Computed values

Within r2SCAN, CsAgSeBr6 (P312, No. 149) is found to have a bandgap (r2SCAN, SOC not included) of 1.76 eV.
Na3Ga(SO4)3 (R-3, No. 148) was studied in r2SCAN, where its bandgap (r2SCAN, SOC not included) equals 5.72 eV.
RbK2AlSb2 (Ibam, No. 72) was studied in r2SCAN, where its bandgap (r2SCAN, SOC not included) equals 1.10 eV.
SnGe(PO4)2 (C2/m) was studied in r2SCAN, where its bandgap (r2SCAN, SOC not included) equals 4.43 eV.
Ga4SnS7 (Pc, No. 7) was studied in r2SCAN, where its bandgap (r2SCAN, SOC not included) equals 2.70 eV. In experiments on Ga4SnS7 (Pc), the band gap is 3.1 eV.
Ta3SeBr7 (P3m1) was studied in r2SCAN, where its bandgap (r2SCAN, SOC not included) equals 0.95 eV.
BiAuOS (P2_1, No. 4) was studied in r2SCAN, where its bandgap (r2SCAN, SOC not included) equals 1.49 eV.
CaMg2CrN4 (Pmn2_1, No. 31) was studied in r2SCAN, where its bandgap (r2SCAN, SOC not included) equals 1.99 eV.
Within r2SCAN, dilithium chromate (R-3, No. 148) is found to have a bandgap (r2SCAN, SOC not included) of 3.22 eV.
Within r2SCAN, CsKPdBr4 (Pmmm, No. 47) is found to have a bandgap (r2SCAN, SOC not included) of 1.50 eV.
Rb2Pb(CO3)2 (R-3m, No. 166) was studied in r2SCAN, where its bandgap (r2SCAN, SOC not included) equals 3.80 eV.
Cd3PI2Br (Pm, No. 6) was studied in r2SCAN, where its bandgap (r2SCAN, SOC not included) equals 1.73 eV.
Within r2SCAN, Al2SbAs (P-4m2) is found to have a bandgap (r2SCAN, SOC not included) of 1.08 eV.